Computed values

When barium cobalt manganese oxide (Ba$_{3}$CoMn$_{2}$O$_{9}$) (No. 12) is calculated with r2SCAN+U, the mean Bader basin volume (Ba) is 21.5 Å³, the mean Bader basin volume (Co) is 6.6 Å³, the mean Bader basin volume (Mn) is 6.7 Å³ and the mean Bader basin volume (O) is 12.1 Å³.
We ran HSE06 on NaH$_{2}$I (No. 59) and found that its calculated least direct gap is 5.11 eV, its calculated band gap with spin-orbit coupling is 4.78 eV and its calculated least direct gap with spin-orbit coupling is 4.78 eV.
We ran r2SCAN+rVV10 with HSE06 band edges on a P-on-Ga antisite defect ($\mathrm{P_{Ga}}$) in indium gallium phosphide (In$_{7}$GaP$_{8}$) (No. 216) (remark: further charges may be stable) and found that its emission width at 300 K (electron capture at charge +2) is 0.25 eV.
We ran r2SCAN+SOC on LaSc2Si3 (P4/mmm) (remark: doubtful: it includes the strain energy of another functional's geometry) and found that its formation energy is -0.5 eV per atom.
When Er vacancy in Cs2NaErCl6 (Fm-3m) is calculated with HSE06 (remark: 4f levels left out), the transition level above valence band (+3/+1) is 0.59 eV, the transition level below conduction band (+3/+1) is 6.13 eV, the transition level above valence band (+1/-1) is 2.02 eV, the transition level below conduction band (+1/-1) is 4.69 eV, the transition level above valence band (-1/-3) is 2.80 eV and the transition level below conduction band (-1/-3) is 3.91 eV.
We ran r2SCAN+U on NaNi$_{2}$P$_{3}$O$_{10}$ (No. 11) and found that its energy above hull is 2 meV/atom and its density is 3.74 g/cm³.
We ran r2SCAN with HSE06 band edges on Ti vacancy in CaTiSiO5 (C2/c) and found that its unpaired electrons (charge -2) is 0.00 and its unpaired electrons (charge -4) is 0.00.
When lanthanum copper magnesium sulfide (LaCuMg$_{2}$S$_{4}$) (No. 63) is calculated with r2SCAN, the energy above hull is 48 meV/atom, the cohesive energy is 4.53 eV/atom and the density is 4.08 g/cm³.
When TaCo2B3 (Pnma) is calculated with r2SCAN, the mean ε2 of the transitions between bands from 800 to 2500 nm is 47.0, the mean absorption of a small sphere in water from 700 to 1350 nm is 4.3 μm² per μm³ and the mean absorption of a small sphere in water from 400 to 700 nm is 13.6 μm² per μm³.
When barium strontium platinum boride (Ba$_{2}$SrPt$_{7}$B$_{2}$) (No. 166) is calculated with r2SCAN, the resistivity times mean free path along worst axis is 52.3 ×10⁻¹⁶ Ω m².
We ran r2SCAN on strontium aluminum hydride (SrAlH$_{5}$) (No. 57) and found that its energy above hull is 8 meV/atom, its cohesive energy is 2.84 eV/atom and its density is 2.74 g/cm³.
We ran HSE06 on Cd$_{2}$Be$_{4}$Se$_{3}$S$_{3}$ (No. 1) and found that its calculated band gap is 3.6 eV.
When strontium copper fluoride (Sr$_{2}$CuF$_{6}$) (No. 64) (+1% uniaxial strain along [100]) is calculated with r2SCAN, the net magnetic moment is 0.1 μB per atom.
We ran r2SCAN+rVV10 on NiAl (110)/Ti-terminated 312 MAX-structured Ti$_{3}$SiC$_{2}$ (0001) and found that its work of separation is 4.10 J/m², its work of adhesion (at most twice the metal's surface energy) is 4.00 J/m², its contact angle is 0 degrees and its spacing is 2.30 Å.
When calcium copper germanide (CaCu$_{2}$Ge$_{2}$) (No. 139) is calculated with r2SCAN, the field gradient Vzz (Ca) is 0.37 ×10²¹ V/m², the field gradient's asymmetry (Ca) is 0.00, the quadrupole coupling size (Ca) is 0.363 MHz, the highest NQR line (Ca) is 0.078 MHz, the field gradient Vzz (Cu) is 0.09 ×10²¹ V/m² and the field gradient's asymmetry (Cu) is 0.00.
When strontium tin selenide (SrSnSe$_{3}$) (No. 62) is calculated with r2SCAN+rVV10, the nearest neighbours (Sn–Se) is 2.60 Å and the nearest neighbours (Sr–Se) is 3.19 Å.
We ran r2SCAN with HSE06 band edges on a Ba-on-Zn antisite defect ($\mathrm{Ba_{Zn}}$) in BaZn$_{2}$Si$_{2}$O$_{7}$ (No. 63) and found that its transition level above valence band (+1/0) is 0.70 eV and its transition level below conduction band (+1/0) is 4.57 eV.
When Bi3Mo2AsO12 (P1) is calculated with perturbation theory (r2SCAN), the electronic permittivity, as AMSET was given it is 5.4.
When the (110) facet of bismuth nickel telluride (BiNiTe) (No. 31) (no spin) is calculated with r2SCAN+rVV10, the work function is 4.5 eV.
We ran PET-MAD, harmonic, on a structure that the potential relaxed and DFT didn't on silver titanium vanadium oxide (AgTiVO$_{5}$) (No. 14) and found that its lowest optical phonon at Γ (negative if imaginary) by a learned potential is 41 cm⁻¹, its highest phonon at Γ without the LO shift by a learned potential is 926 cm⁻¹, its lowest phonon among the waves that double the cell (negative if imaginary) by a learned potential is 30 cm⁻¹, its most imaginary phonon (negative, or 0 if there is none) by a learned potential is 0 cm⁻¹, its top of the phonon spectrum by a learned potential is 948 cm⁻¹ and its mean phonon frequency by a learned potential is 345 cm⁻¹.
When Ba3ZnMo2O9 (C2) is calculated with r2SCAN+U, the quadrupole coupling size (Mo) is 2.28 MHz and the highest NQR line (Mo) is 0.675 MHz.
When Hf$_{3}$AuCN (No. 164) is calculated with r2SCAN, the electrons per atom (filled shells, N 2p) is 4.1 and the band centre from the Fermi level (filled shells, N 2p) is -5.83 eV.
We ran HSE06 on Si-site Ga ($\mathrm{Ga_{Si}}$) in hexagonal tungsten silicide and found that its transition level above valence band (0/-1) is 0.00 eV and its transition level below conduction band (0/-1) is 0.44 eV.
We ran r2SCAN+rVV10 on the (-111) surface plane of C13H13AgN4O3S (No. 2) (outermost layer a half-occupied layer of H, subsurface CH) and found that its surface energy is 0.2 J/m².
We ran r2SCAN with HSE06 band edges on O-site N ($\mathrm{N_{O}}$) in brannerite-type zinc metavanadate (site 4i at 0.35 0 0.89) and found that its zero phonon line (electron capture at charge 0) is 2.06 eV, its relaxation energy (electron capture at charge 0) is 0.93 eV, its mean phonon energy (electron capture at charge 0) is 72 meV, its lower bound on the Huang Rhys factor (electron capture at charge 0) is 12.8, its classical barrier to nonradiative capture (electron capture at charge 0) is 0.34 eV and its emission peak if radiative (electron capture at charge 0) is 1.13 eV.
When C$_{18}$H$_{14}$Cl$_{4}$CuN$_{4}$O$_{10}$ (No. 2) is calculated with r2SCAN+rVV10, the energy above hull is 272 meV/atom, the cohesive energy is 4.92 eV/atom and the density is 2.04 g/cm³.
We ran r2SCAN on calcium hexafluoroplatinate(IV) (No. 163) and found that its mean Bader charge (Ca) is 1.72 e, its mean Bader charge (Pt) is 2.07 e and its mean Bader charge (F) is -0.63 e.
When HfCo$_{6}$Ga$_{6}$ intermetallic (No. 71) is calculated with r2SCAN, the elastic constant (C44) is 69.0 GPa, the elastic constant (C55) is 87.8 GPa and the elastic constant (C66) is 74.2 GPa.
When skutterudite YRu$_{4}$P$_{12}$ is calculated with r2SCAN, the shear modulus is 107 GPa, the Young's modulus is 266 GPa, the Poisson ratio is 0.25, the density is 5.50 g/cm³, the hydrostatic bulk modulus is 175 GPa and the universal anisotropy index is 0.01. Experiment gives it a bulk modulus of 183 GPa (powder, high-pressure synchrotron X-ray diffraction).
We ran r2SCAN+SOC on C$_{4}$H$_{8}$Br$_{2}$O$_{2}$Zn (No. 14) and found that its valence spin splitting is 0.00 meV, its valence spin splitting coefficient α is 0.00 eV Å, its conduction spin splitting is 0.00 meV and its conduction spin splitting coefficient α is 0.00 eV Å.
We ran r2SCAN+rVV10 on NH4La(C2O4)2 (P21/c) and found that its formation energy is -1.5 eV per atom.
When BiZn$_{2}$Mn$_{2}$GaTe$_{4}$ (No. 44) is calculated with r2SCAN+rVV10, the volume is 30 Å³ per atom.